## orthorhombic YAu (Cmcm)
PBEsol+SOC results
ħω_p: 3.5 eV
root mean square electron velocity on the Fermi surface: 0.40 ×10⁶ m/s
D(EF) including both spins: 0.67 per eV per atom
EPC constant λ: 0.34
electron-phonon coupling parameter for transport: 0.33
phonon energy ħω where cumulative λtr(ω) reaches λtr/2: 11 meV

## BaSrSi2 (Amm2)
r2SCAN results
ωp (E ∥ a): 2.8 eV
plasma energy ħω_p in the b direction: 1.9 eV
c-axis plasma frequency: 1.1 eV

## CaAu2Si2 (I4/mmm)
r2SCAN results
ωp (E ∥ a): 5.5 eV
c-axis plasma frequency: 6.1 eV

## orthorhombic PdPtAuIn (Pmmm)
r2SCAN results
ħω_p: 3.8 eV
root mean square electron velocity on the Fermi surface: 0.79 ×10⁶ m/s
ħω_ln: 10 meV
Allen–Dynes root-mean-square phonon frequency ω2: 12 meV
electron-phonon coupling constant λ times mean square phonon energy: 20 meV²
λ-weighted median phonon energy: 11 meV

## tetragonal YNi₄As₂ (P4₂/mnm)
r2SCAN results
ħω_p: 2.8 eV
root mean square electron velocity on the Fermi surface: 0.25 ×10⁶ m/s
ħω_ln: 17 meV
Allen–Dynes root-mean-square phonon frequency ω2: 20 meV
electron-phonon coupling constant λ times mean square phonon energy: 100 meV²
λ-weighted median phonon energy: 18 meV

## NdNiC2 (Amm2)
r2SCAN results
ωp (E ∥ a): 4.2 eV
plasma energy ħω_p in the b direction: 2.7 eV
c-axis plasma frequency: 2.3 eV

## tetragonal BaIr₂P₂ (I4/mmm)
r2SCAN results
ħω_p: 4.3 eV
root mean square electron velocity on the Fermi surface: 0.54 ×10⁶ m/s
ħω_ln: 16 meV
Allen–Dynes root-mean-square phonon frequency ω2: 23 meV
electron-phonon coupling constant λ times mean square phonon energy: 310 meV²
λ-weighted median phonon energy: 15 meV

## tetragonal Y₂Pt₂In (P4/mbm)
r2SCAN results
ħω_p: 4.4 eV
root mean square electron velocity on the Fermi surface: 0.52 ×10⁶ m/s
D(EF) including both spins: 0.59 per eV per atom
EPC constant λ: 0.56
electron-phonon coupling parameter for transport: 0.57
phonon energy ħω where cumulative λtr(ω) reaches λtr/2: 9.0 meV

## monoclinic Y₄PSe₂S (P2/m)
r2SCAN results
ħω_p: 4.0 eV
root mean square electron velocity on the Fermi surface: 0.64 ×10⁶ m/s
D(EF) including both spins: 0.34 per eV per atom
EPC constant λ: 0.34
electron-phonon coupling parameter for transport: 0.39
phonon energy ħω where cumulative λtr(ω) reaches λtr/2: 16 meV

## In4Sb3Se (I-42m)
r2SCAN results
ħω_p: 2.9 eV
root mean square electron velocity on the Fermi surface: 0.66 ×10⁶ m/s
D(EF) including both spins: 0.26 per eV per atom
EPC constant λ: 0.45
electron-phonon coupling parameter for transport: 0.47
phonon energy ħω where cumulative λtr(ω) reaches λtr/2: 5.0 meV

## cubic perovskite SrCrO₃
PBEsol results
ħω_p for each spin channel: 2.0 eV
Fermi-level DOS for each spin direction: 0.22 per eV per atom
electron-phonon coupling strength for carriers of either spin: 0.23
transport e-ph coupling strength for each spin direction: 0.28

## tetragonal BaAuGe₃ (I4mm)
PBEsol+SOC results
ħω_p: 4.8 eV
root mean square electron velocity on the Fermi surface: 0.88 ×10⁶ m/s
D(EF) including both spins: 0.25 per eV per atom
EPC constant λ: 0.36
electron-phonon coupling parameter for transport: 0.37
phonon energy ħω where cumulative λtr(ω) reaches λtr/2: 13 meV

## orthorhombic Sc₅AsS₄ (Immm)
r2SCAN results
ωp (E ∥ a): 5.4 eV
plasma energy ħω_p in the b direction: 5.9 eV
c-axis plasma frequency: 4.9 eV

## cubic Pd₃Bi₂S₂ (I2₁3)
r2SCAN results
ħω_p: 3.4 eV
root mean square electron velocity on the Fermi surface: 0.65 ×10⁶ m/s
D(EF) including both spins: 0.22 per eV per atom
EPC constant λ: 0.38
electron-phonon coupling parameter for transport: 0.38
phonon energy ħω where cumulative λtr(ω) reaches λtr/2: 6.8 meV

## β-Nb2C (P-31m)
r2SCAN results
ωp (E ∥ a): 3.0 eV
c-axis plasma frequency: 3.5 eV

## Pd3Se4 (Fd-3m)
r2SCAN results
ħω_p: 2.8 eV
root mean square electron velocity on the Fermi surface: 0.37 ×10⁶ m/s
D(EF) including both spins: 0.46 per eV per atom
EPC constant λ: 0.40
electron-phonon coupling parameter for transport: 0.39
phonon energy ħω where cumulative λtr(ω) reaches λtr/2: 13 meV

## tetragonal LaZnGa₆ (P4/mmm)
r2SCAN results
ħω_p: 6.1 eV
root mean square electron velocity on the Fermi surface: 1.01 ×10⁶ m/s
D(EF) including both spins: 0.27 per eV per atom
EPC constant λ: 0.50
electron-phonon coupling parameter for transport: 0.52
phonon energy ħω where cumulative λtr(ω) reaches λtr/2: 8.9 meV

## Ti5Ge3 (P63/mcm)
r2SCAN results
ħω_p: 2.4 eV
root mean square electron velocity on the Fermi surface: 0.27 ×10⁶ m/s
ħω_ln: 22 meV
Allen–Dynes root-mean-square phonon frequency ω2: 25 meV
electron-phonon coupling constant λ times mean square phonon energy: 160 meV²
λ-weighted median phonon energy: 22 meV

## orthorhombic Ca₂In (Pnma)
r2SCAN results
ωp (E ∥ a): 2.1 eV
plasma energy ħω_p in the b direction: 1.9 eV
c-axis plasma frequency: 1.5 eV

## tetragonal LaBiS (P4/nmm)
r2SCAN results
ħω_p: 5.1 eV
root mean square electron velocity on the Fermi surface: 1.49 ×10⁶ m/s
ħω_ln: 10 meV
Allen–Dynes root-mean-square phonon frequency ω2: 13 meV
electron-phonon coupling constant λ times mean square phonon energy: 39 meV²
λ-weighted median phonon energy: 12 meV

## trigonal PtTe₂ (P3̄m1)
r2SCAN results
ħω_p: 3.5 eV
root mean square electron velocity on the Fermi surface: 0.58 ×10⁶ m/s
D(EF) including both spins: 0.37 per eV per atom
EPC constant λ: 0.34
electron-phonon coupling parameter for transport: 0.36
phonon energy ħω where cumulative λtr(ω) reaches λtr/2: 13 meV
lab value: plasma energy 3.43 eV (in the basal plane, at 10 K, from infrared reflectivity, on a single crystal)

## Mo3B2 (P4/mbm)
r2SCAN results
ħω_p: 5.8 eV
root mean square electron velocity on the Fermi surface: 0.57 ×10⁶ m/s
ħω_ln: 26 meV
Allen–Dynes root-mean-square phonon frequency ω2: 33 meV
electron-phonon coupling constant λ times mean square phonon energy: 730 meV²
λ-weighted median phonon energy: 24 meV

## NiAl3 (Pnma)
r2SCAN results
ωp (E ∥ a): 4.7 eV
plasma energy ħω_p in the b direction: 5.4 eV
c-axis plasma frequency: 4.8 eV

## ErZn12 (I4/mmm)
r2SCAN results
ħω_p: 5.9 eV
root mean square electron velocity on the Fermi surface: 1.09 ×10⁶ m/s
D(EF) including both spins: 0.17 per eV per atom
EPC constant λ: 0.29
electron-phonon coupling parameter for transport: 0.30
phonon energy ħω where cumulative λtr(ω) reaches λtr/2: 12 meV

## orthorhombic LaRhIr (Imma)
PBEsol+SOC results
ħω_p: 2.5 eV
root mean square electron velocity on the Fermi surface: 0.29 ×10⁶ m/s
D(EF) including both spins: 0.52 per eV per atom
EPC constant λ: 0.35
electron-phonon coupling parameter for transport: 0.37
phonon energy ħω where cumulative λtr(ω) reaches λtr/2: 12 meV

## trigonal YbZn₂Sb₂ (P3̄m1)
r2SCAN results
ωp (E ∥ a): 1.9 eV
c-axis plasma frequency: 1.1 eV

## ZrSn2 (Fddd)
PBEsol+SOC results
ħω_p: 4.5 eV
root mean square electron velocity on the Fermi surface: 0.71 ×10⁶ m/s
D(EF) including both spins: 0.35 per eV per atom
EPC constant λ: 0.26
electron-phonon coupling parameter for transport: 0.27
phonon energy ħω where cumulative λtr(ω) reaches λtr/2: 15 meV

## Li2CdSn (Fm-3m)
r2SCAN results
ħω_p: 6.5 eV
root mean square electron velocity on the Fermi surface: 1.04 ×10⁶ m/s
D(EF) including both spins: 0.28 per eV per atom
EPC constant λ: 0.90
electron-phonon coupling parameter for transport: 1.00
phonon energy ħω where cumulative λtr(ω) reaches λtr/2: 5.3 meV

## GdNiGe2 (Cmcm)
PBEsol results
ħω_p for each spin channel: 2.9 eV
Fermi-level DOS for each spin direction: 0.23 per eV per atom
electron-phonon coupling strength for carriers of either spin: 0.39
transport e-ph coupling strength for each spin direction: 0.39

## trigonal TiTaN (P3m1)
PBEsol+SOC results
ħω_p: 3.0 eV
root mean square electron velocity on the Fermi surface: 0.41 ×10⁶ m/s
D(EF) including both spins: 0.26 per eV per atom
EPC constant λ: 0.20
electron-phonon coupling parameter for transport: 0.21
phonon energy ħω where cumulative λtr(ω) reaches λtr/2: 28 meV

## hexagonal La₂RhSi₃ (P6/mmm)
r2SCAN results
ħω_p: 2.7 eV
root mean square electron velocity on the Fermi surface: 0.43 ×10⁶ m/s
D(EF) including both spins: 0.32 per eV per atom
EPC constant λ: 0.30
electron-phonon coupling parameter for transport: 0.27
phonon energy ħω where cumulative λtr(ω) reaches λtr/2: 16 meV

## Sc3RuPt2Ga3 (P-62m)
PBEsol+SOC results
ħω_p: 2.7 eV
root mean square electron velocity on the Fermi surface: 0.27 ×10⁶ m/s
D(EF) including both spins: 0.63 per eV per atom
EPC constant λ: 0.51
electron-phonon coupling parameter for transport: 0.52
phonon energy ħω where cumulative λtr(ω) reaches λtr/2: 14 meV